{"formula": "BaPd₂Sn₂ intermetallic", "sg": "C2/m", "xc": "r2SCAN meta-GGA", "a-axis lattice constant [Å]": 11.61, "unit cell dimension b [Å]": 4.745, "cell parameter along the c axis [Å]": 4.939, "density [g/cc]": 7.699, "avg. NN distance r_NN [Å]": 2.812, "cell angle beta (conventional cell) [deg]": 111.2}
{"formula": "antimony telluride iodide", "sg": "P3m1", "xc": "r²SCAN+D3(BJ)", "a-axis lattice constant [Å]": 4.264, "cell parameter along the c axis [Å]": 6.937, "density [g/cc]": 5.720, "avg. NN distance r_NN [Å]": 3.054, "mean bond length at the Sb site for 6-fold coordination [Å]": 3.096, "experimental value": "SbTeI (orthorhombic): density = 5.96 g/cm³ (X-ray density)"}
{"formula": "Ca₅PdAg₄ intermetallic", "sg": "P4/mmm", "xc": "r2SCAN meta-GGA", "a-axis lattice constant [Å]": 3.640, "cell parameter along the c axis [Å]": 18.34, "density [g/cc]": 5.044, "avg. NN distance r_NN [Å]": 3.148}
{"formula": "InAlGa2SbAs3", "sg": "Pmm2", "xc": "HSE06 hybrid DFT", "a-axis lattice constant [Å]": 4.163, "unit cell dimension b [Å]": 4.163, "cell parameter along the c axis [Å]": 11.83, "density [g/cc]": 5.082, "avg. NN distance r_NN [Å]": 2.521, "mean bond length at the Al site for 4-fold coordination [Å]": 2.557}
{"formula": "Cs₂AgTaSe₄ (cesium silver tantalum selenide)", "sg": "Fddd", "case": "+1% uniaxial strain along [010]", "xc": "GGA-PBEsol", "a-axis lattice constant [Å]": 6.024, "unit cell dimension b [Å]": 14.60, "cell parameter along the c axis [Å]": 24.97, "density [g/cc]": 5.265, "avg. NN distance r_NN [Å]": 2.741, "minimum first-shell distance around Ag [Å]": 2.614}
{"formula": "lithium perchlorate", "sg": "Pnma", "xc": "HSEsol", "a-axis lattice constant [Å]": 8.593, "unit cell dimension b [Å]": 6.787, "cell parameter along the c axis [Å]": 4.819, "experimental value": "a = 8.657, b = 6.913, c = 4.832 Å (diffraction, on the paper's own axes)"}
{"formula": "MnCoZn₄ intermetallic", "sg": "P4/mmm", "xc": "GGA-PBEsol", "a-axis lattice constant [Å]": 2.753, "cell parameter along the c axis [Å]": 9.940, "density [g/cc]": 8.274, "avg. NN distance r_NN [Å]": 2.508, "minimum first-shell distance around Mn [Å]": 2.571, "distance from manganese to the furthest atom in its first coordination sphere [Å]": 2.753}
{"formula": "tetragonal barium tungsten oxide", "xc": "r2SCAN meta-GGA", "a-axis lattice constant [Å]": 5.652, "cell parameter along the c axis [Å]": 12.66, "experimental value": "a = 5.615, c = 12.733 Å (powder, diffraction)"}
{"formula": "ordered Cd₀.₆Hg₀.₄Se₀.₈Te₀.₂", "sg": "P1", "case": "Zn-on-Hg substitution (ZnHg) (next to 2 Se and 2 Te), 1 in 6", "xc": "r2SCAN meta-GGA", "a-axis lattice constant [Å]": 4.397, "unit cell dimension b [Å]": 6.189, "cell parameter along the c axis [Å]": 11.59, "doped-site bond distance d_avg, averaged over the 4 nearest neighbours [Å]": 2.560, "ΔV/V (per-atom volumes) [%]": -1.584}
{"formula": "ThFeH₆ (thorium iron hydride)", "sg": "R-3m", "xc": "HSE06 hybrid DFT", "a-axis lattice constant [Å]": 4.375, "cell parameter along the c axis [Å]": 11.01}
{"formula": "stibnite (diantimony trisulfide)", "xc": "B3LYP", "a-axis lattice constant [Å]": 13.285, "unit cell dimension b [Å]": 3.888, "cell parameter along the c axis [Å]": 11.911, "experimental value": "a = 11.292, b = 3.828, c = 11.205 Å (128 K, diffraction, on the paper's own axes)"}
{"formula": "NiPt₂Au₉ intermetallic", "sg": "C2/m", "case": "-1.5% biaxial strain in the (001) plane", "xc": "r2SCAN meta-GGA", "a-axis lattice constant [Å]": 4.883, "unit cell dimension b [Å]": 8.454, "cell parameter along the c axis [Å]": 9.668, "density [g/cc]": 18.73, "avg. NN distance r_NN [Å]": 2.798, "minimum first-shell distance around Ni [Å]": 2.786}
{"formula": "ReSSe", "sg": "I-4m2", "case": "N-on-S substitution (NS), 1 in 8", "xc": "r2SCAN meta-GGA", "a-axis lattice constant [Å]": 6.819, "cell parameter along the c axis [Å]": 9.656, "doped-site bond distance d_avg, averaged over the 3 nearest neighbours [Å]": 2.053, "ΔV/V (per-atom volumes) [%]": -1.700}
{"formula": "Ca3Ga4Al2", "sg": "C2/m", "xc": "r2SCAN meta-GGA", "a-axis lattice constant [Å]": 10.97, "unit cell dimension b [Å]": 4.390, "cell parameter along the c axis [Å]": 8.646}
{"formula": "ordered Hf₀.₅Ti₀.₅S₁.₅Se₀.₅", "sg": "Cm", "xc": "HSE06+D3", "a-axis lattice constant [Å]": 13.45, "unit cell dimension b [Å]": 3.543, "cell parameter along the c axis [Å]": 6.128, "density [g/cc]": 5.109, "avg. NN distance r_NN [Å]": 2.463, "cell angle beta (conventional cell) [deg]": 116.6}
{"formula": "In₃Ga₃P₅As", "sg": "Pm", "case": "Ge-on-Ga substitution (GeGa) (site 1 of 3), 1 in 6", "xc": "r2SCAN meta-GGA", "a-axis lattice constant [Å]": 7.015, "unit cell dimension b [Å]": 4.075, "cell parameter along the c axis [Å]": 9.897, "doped-site bond distance d_avg, averaged over the 4 nearest neighbours [Å]": 2.476, "ΔV/V (per-atom volumes) [%]": 0.930}